Simulation summary

## BaMgO<sub>6</sub>Ta<sub>2</sub> (Fm-3m), wavelength: 633, thickness: 200
GGA-PBEsol results
redness a*: 18
yellowness b*: 104.0
chroma C*: 106.0
share of sunlight that a flat surface absorbs: 31 %
transmittance of daylight through a film 200 nm thick: 9 %
width of the hyperbolic range of photon energy: 0.00 eV

## yellow ITl
r²SCAN results
density: 6.849 g/cm³
mean distance to the nearest neighbour: 3.345 Å
lattice constant a: 4.668 Å
lattice constant b: 13.10 Å
lattice constant c: 5.256 Å
mean distance from the Tl site to its 7 nearest neighbours: 3.604 Å
measured: density 7.1 g/cm³ (298 K), a = 4.582, b = 12.92, c = 5.251 Å (diffraction, on the paper's own axes)

## BaPtSe (Cmcm)
r²SCAN, on the structure from HSE06, of the electrons alone, at long wavelengths results
refractive index in r2SCAN: 2.992
birefringence in r2SCAN: 0.842

## Al<sub>3</sub>Li (I4/mmm)
anisotropic Eliashberg theory in r²SCAN results
superconducting temperature by anisotropic Eliashberg theory in r2SCAN: 1.7 K